DFT results

According to DFT (r2SCAN), Cu3Ni3Sn2 (space group Fmmm) (-1.5% biaxial strain in the (100) plane) has a longest Cu–X distance (X = first-shell neighbor) of 2.659 Å and a strain perpendicular to the (100) plane of 1.912 %.
According to DD-r2SCANH with spin-orbit coupling, ordered Zr0.9375Ti0.0625O2 (space group P1, no. 1) has a computed Eg of 5.24 eV.
At the PBEsol + spin-orbit coupling level, IrTe2 (space group P-3m1) shows a resistivity at room temperature with current parallel to a of 31 micro-ohm cm and an electrical resistivity along the c axis at room temperature of 62 micro-ohm cm. As measured, IrTe2 (C2/m) has a resistivity of 120 μΩ cm (polycrystal, 300 K, PPMS resistivity).
According to DFT (r2SCAN), potassium thallium molybdenum oxide (KTlMo2O8) (space group P-3m1, no. 164) has an ab-plane effective electron mass of 5.4 m₀.
According to r2SCAN+rVV10, cesium scandium sulfide (CsScS2) (space group R-3m, no. 166) has an electron density-of-states effective mass of 1.4 m₀, an effective density of states in the conduction band at room temperature of 3.9e+19 per cm³, a ΔE to next CB of 1.65 eV, a hole effective mass mh* of 0.81 m₀, a mdh* of 1.8 m₀ and a VB effective density of states at room temperature of 5.8e+19 per cm³.
At the hybrid DFT (HSE06) level, cobalt ultraphosphate (space group P2_1/c, no. 14) shows a max. abs. magnetic moment per Co atom (within atomic spheres) of 2.66 μ_B.
At the r2SCAN shifted to the HSE06 gap level, sodium gold fluoride (NaAuF5) (space group P-1, no. 2) shows a refractive index extrapolated to infinite wavelength of 1.67, a high-frequency relative permittivity of 2.79, a refractive index at 589 nm of 1.71, a Δn (long-wavelength limit) of 0.105, an optical birefringence at 589 nm of 0.107 and an Abbe number of 25.
According to r2SCAN with HSE06 band edges, Al on Ge's site in Y3CuGeS7 (space group P63) (remark: further charges may be stable) has an acceptor level (0/−) above Ev of 0.36 eV and an acceptor level (0/−) below Ec of 2.50 eV.